rhombohedral cesium niobium iodide CsNbI6 (space group R-3m, #166) was studied in DFT (PBEsol), where its m_e* equals 0.37 m0. Y3Al (space group Pmmn) was studied in DFT (r2SCAN), where its average Bader charge of Y equals 0.75 e and its average Bader charge of Al equals -2.26 e. rhombohedral CB4Cl6O (space group R3m, #160) (applied [11-20]–[0001] shear of +3%) was studied in HSE06+D3, where its average nearest-neighbour interatomic distance equals 1.613 Å, its minimum first-shell distance around C equals 1.132 Å and its distance from carbon to the furthest atom in its first coordination sphere equals 1.132 Å. Within SevenNet-0+D3(BJ) (machine-learned potential), orthorhombic barium indium oxide Ba2In2O5 (space group Ima2, #46) (uniaxial [010] strain of -1%) is found to have a volume of 17.3 Å^3/atom. When unstrained Ba2In2O5 (Ima2) is measured, the volume is 16.97 Å³/atom (diffraction). tetragonal intermetallic NiIr4 (space group I4/m, #87) was studied in DFT (r2SCAN), where its net magnetization equals 0.21 T and its DOS spin polarization at E_F equals -23 %. Within r2SCAN with HSE06 band edges, N on O's site in double perovskite Ba2YSbO6 (space group Fm-3m) (in the growth that favours it most) is found to have a formation energy at the VBM for charge state +1 of 1.57 eV, a formation energy at the VBM for charge state 0 of 2.90 eV and a formation energy at the VBM for charge state -1 of 5.13 eV. Within DFT (PBEsol), cubic calcium palladium boride Ca2Pd6B (space group Fm-3m, #225) is found to have a frequency of the lowest Γ-point optical mode (negative values denote imaginary frequencies) of 102.2 cm^-1. Within PET-OMat-S (machine-learned potential), Hg4RhNi (space group I4/mmm) is found to have a bulk modulus B_0 of 82 GPa. triclinic Bi3B6O14 (space group P1, #1) was studied in DFT (r2SCAN), where its m_e* equals 2.40 m0. tetragonal CsEuI2Cl (space group P4/mbm, #127) was studied in r2SCAN+rVV10, where its magnitude of the Eu spin magnetic moment with spin-orbit coupling equals 6.82 μB. Within GW (G₀W₀@r2SCAN), orthorhombic CsAu2PSe4 (space group I222, #23) (P = 1.5 GPa) is found to have a calculated energy gap of 2.41 eV. Within DFT (r2SCAN), orthorhombic intermetallic TiMo2 (space group Fmmm, #69) is found to have a maximum ρλ over the transport axes of 7.62 ×10⁻¹⁶ Ω m². LiMg3Pt2Ga2 (space group P3m1) was studied in DFT (r2SCAN), where its volume equals 17.2 Å^3/atom. tetragonal CsCd4P2As (space group P4/mmm, #123) was studied in DFT (r2SCAN), where its m_e* equals 0.24 m0. Zn2GaAl3 (space group P63/mmc) was studied in DFT (r2SCAN), where its unscreened free-electron (Drude) plasma energy equals 8.54 eV, its minimum unscreened plasma energy over polarizations equals 8.48 eV, its ħω of the lowest plasmon equals 14.79 eV, its −ε′/ε″ (633 nm) equals 2.1, its solar absorptance at zero transmittance equals 11 % and its visible light transmittance of a 10 nm film equals 7 %. Within DFT (r2SCAN), tetragonal intermetallic Y3ZrIn4 (space group P4/mmm, #123) is found to have an electron occupation of the 4d subshell per yttrium atom of 2.1, an Y 4d-band center vs. E_F (occupied states) of -2.06 eV, an electron occupation of the 4d subshell per zirconium atom of 3.1, a Zr 4d-band center vs. E_F (occupied states) of -1.69 eV, an electron occupation of the 5s subshell per indium atom of 1.1 and an In 5s-band center vs. E_F (occupied states) of -6.03 eV. The (101) facet of tetragonal intermetallic Sc3Pt2In (space group P4/mmm, #123) (film 9.4 angstroms in thickness) was studied in vdW-DF2, where its electron work function equals 4.19 eV. Within r2SCAN+rVV10, the (20-1) surface of RbSb2 (space group C2/m) (ending in Rb over Sb) is found to have a calculated surface band gap of 0.62 eV. Within r2SCAN with HSE06 band edges, P on the N site (PN) in hexagonal MgCN2 (space group P63/mmc, #194) (under the most favorable growth conditions for the defect) (remark: further charges may be stable) is found to have a formation energy at the VBM for charge state +1 of 3.26 eV and a formation energy at the VBM for charge state 0 of 4.37 eV. monoclinic intermetallic Ba12PdPt5 (space group C2/m, #12) was studied in r2SCAN+rVV10, where its first-neighbor distance r(Ba–Pt) equals 3.11 Å and its first-neighbor distance r(Ba–Pd) equals 3.15 Å. Within r2SCAN+rVV10, monoclinic RbScP2S7 (space group C2, #5) is found to have a principal component of the electric field gradient at the rubidium site of 3.10 ×10²¹ V/m², a quadrupole asymmetry parameter for rubidium of 0.58, a Rb quadrupolar coupling constant C_Q (absolute value) of 10.0 MHz, a position of the highest-frequency peak in the rubidium NQR spectrum of 5.28 MHz, a principal component of the electric field gradient at the scandium site of -1.01 ×10²¹ V/m² and a quadrupole asymmetry parameter for scandium of 0.39. Within DFT (r2SCAN), tetragonal TmCo2B2C (space group I4/mmm, #139) is found to have a Fermi-level density of states of 0.44 per eV per atom. orthorhombic Al3P2As (space group Imm2, #44) was studied in PET-MAD-S 1.6 (machine-learned potential), where its bulk modulus B_0 equals 75 GPa. Within evGW@r2SCAN, monoclinic strontium tungsten sulfide Sr3WS6 (space group C2/m, #12) is found to have a calculated energy gap of 1.50 eV. Within r2SCAN+DMFT at 600 K with a fixed double counting, NiCoSe4 (space group P21/c) (double counting: fixed, bands: r2scan, kelvin: 600) is found to have a magnetic-ion character at the poorer band edge in DMFT, set to 0 if gapless or if a wide band determines the gap of 0.00 %. orthorhombic GaSbO4 (space group Cmmm, #65) (temperature: 300 K) was studied in DFT (r2SCAN), where its frequency at which the normalised accumulated lattice thermal conductivity for 100 nm crystallites reaches 50% equals 146 cm^-1 and its frequency at which the normalised accumulated lattice thermal conductivity for 100 nm crystallites reaches 90% equals 314 cm^-1. Within DFT (r2SCAN), tetragonal yttrium vanadium manganese germanide YVMnGe2 (space group I-4m2, #119) is found to have a volume of 18.0 Å^3/atom. La4Ni2Zn3 (space group C2/m) was studied in DFT (r2SCAN), where its calculated energy gap equals 0.00 eV. An electron trapped by its own lattice distortion in orthorhombic magnesium mercury selenide MgHg2Se3 (space group Imm2, #44) was studied in r2SCAN+rVV10 (remark: no self-trapped carrier was found), where its self-trapping energy E_ST equals 0.00 eV. orthorhombic lead aluminum oxide Pb2Al2O5 (space group Immm, #71) was studied in GW (G₀W₀@PBEsol), where its calculated energy gap equals 3.41 eV. tetragonal intermetallic LaPdPtAl2 (space group P4/nmm, #129) was studied in DFT (r2SCAN), where its volume equals 19.6 Å^3/atom. rhombohedral francium platinum fluoride FrPtF6 (space group R-3m, #166) ((0001) in-plane biaxial strain of +1%) was studied in SCAN, where its calculated energy gap equals 0.00 eV.